r2SCAN meta-GGA run on CuMgS3Y (space group Cmcm, #63) finished: volume = 18.1 Å^3/atom
r2SCAN meta-GGA run on FH4Li5 (space group R3m, #160) finished: volume = 9.9 Å^3/atom
MS2 run on fluorite-type H2La (space group Fm-3m, #225) finished: volume = 14.9 Å^3/atom [measured: volume 15.17 Å³/atom (diffraction)]
MACE-MPA-0 (machine-learned potential) run on B3 BeTe finished: volume = 23.2 Å^3/atom
r²SCAN+rVV10 run on SbSnTe4 (space group P-3m1, #164) finished: volume = 32.9 Å^3/atom
RPBE run on Sn2GeSi (space group P-4m2), +2% uniaxial strain along [001] finished: volume = 30.0 Å^3/atom
r²SCAN+D4 run on GaGe2Te (space group P-3m1, #164) finished: volume = 26.5 Å^3/atom
GGA-PBE run on H5K2N (space group P3m1, #156) finished: volume = 15.9 Å^3/atom
optB86b-vdW run on GaI3Mg (space group R-3, #148) finished: volume = 36.0 Å^3/atom
DFT-LDA run on fluorite CdF2 finished: volume = 12.5 Å^3/atom [measured: volume 13.03 Å³/atom (diffraction)]
GGA-PBE run on Li5O3Rb (space group P4/mmm, #123) finished: volume = 11.2 Å^3/atom
r2SCAN meta-GGA run on Cr2SSe (space group C222, #21) finished: volume = 21.3 Å^3/atom